First-principles data

## CdSe (Fm-3m), -2% biaxial strain in the (001) plane
PBEsol results
density: 7.310 g/cm³
mean distance to the nearest neighbour: 2.757 Å
shortest distance from Cd to its first shell of neighbours: 2.757 Å
longest distance from Cd to its first shell of neighbours: 2.859 Å
strain normal to the (001) plane: 1.604 %
expt.: unstrained CdSe (cadmoselite, P63mc): density = 5.6738 g/cm³ (X-ray density)

## stishovite (silica)
PBE0 results
theoretical band gap: 8.54 eV
expt.: optical gap = 8.75 eV (single crystal, 290 K, optical absorption threshold)